DFT results

Sc₂AlB₆ in Pbam, no. 55 / DFT-r2SCAN / minimum B–B interatomic distance: 1.69 Å / shortest Al–B bond length: 2.27 Å / shortest Sc–B bond length: 2.46 Å
antiperovskite Nd3PbN in Pm-3m / r²SCAN+rVV10 / bulk modulus: 85 GPa
TbScO3 in Pnma / DFT-PBEsol / lattice constant a: 5.700 Å / b-axis lattice constant: 7.874 Å / unit-cell parameter c: 5.407 Å; vs experimental value: a = 5.454, b = 5.723, c = 7.915 Å (orthorhombic perovskite, single crystal, Pbnm setting, on the paper's own axes)
Bi₂S₃ in R3̄m, no. 166 / PET-OMAD-S (machine-learned potential) / V/N: 23.5 Å³ per atom; vs experimental value: Bi2S3 (Pnma): volume 25.11 Å³/atom (diffraction)
Co2Pd in Pnma / DFT-r2SCAN / stiffness coefficient c44: 46.9 GPa / stiffness coefficient c55: 50.4 GPa / stiffness coefficient c66: 41.7 GPa
Sr₃Sn₂O₇ (100) on a barium calcium tungstate (001) substrate / r²SCAN+rVV10 with HSE06 band edges / valence band offset (film relative to the substrate): 0.09 eV / conduction band offset (film relative to the substrate): -0.02 eV
Cs₃B₆H₁₂Se₄Br in P6₃mc, no. 186 / DFT-r2SCAN / conduction-band effective mass parallel to the ab plane: 2.0 m₀ / electron effective mass along c: 2.4 m₀
Sr2ZnTeO6 in C2/m, holes / r²SCAN with spin–orbit coupling / Seebeck coefficient at 600 K and a carrier concentration of 1e+18 cm⁻³: 798 μV/K / Seebeck coefficient at 600 K and a carrier concentration of 1e+19 cm⁻³: 600 μV/K / Seebeck coefficient at 600 K and a carrier concentration of 1e+20 cm⁻³: 402 μV/K / Seebeck coefficient at 600 K and a carrier concentration of 1e+21 cm⁻³: 209 μV/K
Ti₂AuC in Cmcm, no. 63 / DFT-r2SCAN / ⟨q_Bader⟩(Ti): 1.58 e / ⟨q_Bader⟩(Au): -1.10 e / ⟨q_Bader⟩(C): -2.05 e
ZnTe, Te vacancy complexed with Al replacing Zn / DFT-HSE06 (remark: Al_Zn–v_Te can rearrange into a lower defect; v_Te can rearrange into a lower defect) / association energy (Al_Zn⁺ + V_Te²⁺ -> (Al_Zn–V_Te)³⁺, isolated defects minus complex): -1.18 eV / association energy (Al_Zn⁺ + V_Te⁰ -> (Al_Zn–V_Te)⁺, isolated defects minus complex): 0.14 eV
amorphous Ta2O5, interstitial Cl / DFT-HSE06 (remark: this method failed its lab check; a learned potential made the glass) / CTL standard deviation across sites, (+1/0), relative to E_VBM: 0.33 eV / CTL standard deviation across sites, (0/-1), relative to E_VBM: 0.25 eV / CTL standard deviation across sites, (+1/-1), relative to E_VBM: 0.18 eV
amorphous 44.6Al₂O₃·20.7B₂O₃·26.4SiO₂·8.3SrO / r²SCAN+rVV10 (remark: a learned potential made the glass) / harmonic cV at 100 K: 0.256 J/g·K / harmonic cV at 150 K: 0.411 J/g·K / harmonic cV at 200 K: 0.547 J/g·K / harmonic cV at 250 K: 0.661 J/g·K / harmonic cV at 300 K: 0.756 J/g·K / harmonic cV at 400 K: 0.895 J/g·K
Y₂CuSi in P2₁/m, no. 11 / DFT-r2SCAN / stiffness coefficient c46: 0.0 GPa
YCu₂Ge₂ in I4/mmm, no. 139 / DFT-r2SCAN / Y RMS displacement per axis at 298 K: 0.080 Å / Cu RMS displacement per axis at 298 K: 0.097 Å / Ge RMS displacement per axis at 298 K: 0.082 Å
GeTiO3 in Pm-3m / HSE06+BSE / reflectance R at λ = 589 nm: 27.19 % / real refractive index (589 nm): 3.179
CdZn₂Se₃ in P3m1, no. 156 / Stillinger-Weber (force field) / shear modulus (VRH average): 29.71 GPa / VRH-averaged elastic modulus E: 76.87 GPa / second-order elastic constant C11: 114.4 GPa / second-order elastic constant C12: 45.20 GPa / second-order elastic constant C13: 36.55 GPa / second-order elastic constant C33: 96.54 GPa
Bi2O2(TeO3) in Aem2 / r²SCANh (remark: without LO-TO splitting) / highest optical phonon frequency at Γ: 788 cm-1; vs experimental value: Bi2O2(TeO3) (Aem2): highest zone-centre phonon 762 cm⁻¹ (nanostructure, 20 nm, Raman)
tin (100) deposited on ditantalum silicide (112) / r²SCAN+rVV10 / work of separation: 2.37 J m-2 / effective work of adhesion min(W_sep, 2γ_metal): 1.19 J m-2 / contact angle (CA): 0 ° / separation between the metal and substrate slabs: 1.75 Å
CsZnUTe₃ in Cmcm, no. 63 / r²SCAN+rVV10 / Cs-site Vzz: 2.42 ×10²¹ V/m² / EFG asymmetry (Cs): 0.65 / Cs quadrupolar coupling magnitude: 0.201 MHz / frequency of the uppermost Cs NQR line: 0.041 MHz / Zn-site Vzz: -3.20 ×10²¹ V/m² / EFG asymmetry (Zn): 0.36
KCu₃F₈ in C2/m, no. 12 / DFT-r2SCAN / shortest Cu–F bond length: 1.87 Å / shortest K–F bond length: 2.51 Å
CaYMg2 in Fm-3m / DFT-r2SCAN / V/N: 29.3 Å³ per atom
HfTi₂Pd₄As₄ in Pm, no. 6, holes / r²SCAN with spin–orbit coupling (remark: The undoped crystal's own electrons and holes change the coefficient by 10 μV/K or more up to 10²⁰ per cm³ at 300 K, up to 10²¹ at 600 K and up to 10²¹ at 900 K, and the second set's often at heavier doping and lower temperature too. Those values, of which some even have their sign reversed, hang on the overlap, and on giving electrons and holes the same relaxation time. r2SCAN can close a real gap. HSE06 gives these bands no gap) / max. power factor/τ (T = 300 K): 4.5 ×10¹⁰ W/(m K² s) / max. power factor/τ (T = 600 K): 7.5 ×10¹⁰ W/(m K² s) / max. power factor/τ (T = 900 K): 9.3 ×10¹⁰ W/(m K² s)
BaCu₅AgP₂ in P4/mmm, no. 123 / DFT-r2SCAN / small-sphere absorption in water over the 400–700 nm range: 19 μm²/μm³ / small-sphere absorption in water over the 700–1350 nm range: 9.5 μm²/μm³
La2ZrSe5 in Pnma / r²SCAN+rVV10 / vibrational free energy at 50 K: 24 meV/atom / vibrational free energy at 100 K: 20 meV/atom / vibrational free energy at 200 K: -3 meV/atom / vibrational free energy at 298 K: -37 meV/atom / vibrational free energy at 600 K: -186 meV/atom / vibrational free energy at 1000 K: -443 meV/atom
Ti₂Pt₄Zn₃ in C2/m, no. 12 / DFT-r2SCAN / ⟨q_Bader⟩(Ti): 1.58 e / ⟨q_Bader⟩(Pt): -1.06 e / ⟨q_Bader⟩(Zn): 0.36 e
amorphous Ge₄₀Se₃₉S₂₁ / r²SCAN+rVV10 (remark: a learned potential made the glass) / ρ: 4.068 g/cc / tensile modulus: 23.244 GPa / mean coordination number ⟨r⟩: 2.770 / mean bond length ⟨d⟩: 2.365 Å / per-atom formation energy: -0.199 eV per atom
CsAc(HF₂)₂F₂ in C2/c, no. 15 / DFT-r2SCAN / energy separation between the two highest valence bands: 0.00 eV
HfSnMoTe6 in P-1 / r²SCAN+rVV10 / enthalpy of formation: -0.43 eV per atom
Sr₁₂Co₄MnGa₆IrAs₆O₁₈ in C222, no. 21, double counting: following, bands: r2scan, kelvin: 600 / r²SCAN+DMFT at 600 K, paramagnetic / calculated paramagnetic-phase band gap from dynamical mean-field theory: 0.0 eV / long-time μ_loc (DMFT): 2.08 Bohr magnetons / DMFT local moment μ_loc (instantaneous): 2.96 Bohr magnetons
In2GeSe in I-42d / HSE06 with spin–orbit coupling / relaxation-time-normalized electrical conductivity of the undoped crystal at 300 K: 0.00033 ×10¹⁸ per Ω m s / relaxation-time-normalized electrical conductivity of the undoped crystal at 600 K: 0.068 ×10¹⁸ per Ω m s / relaxation-time-normalized electrical conductivity of the undoped crystal at 900 K: 0.47 ×10¹⁸ per Ω m s
Ge₄SSe₂Te in Pm, no. 6 / DFT (LDA) / hole conductivity effective mass (directional harmonic mean): 1.783 m₀
TiVO₄ in I4₁md, no. 109, +2% uniaxial strain along [100] / DFT-HSE06 / net magnetization: 0.17 μB per atom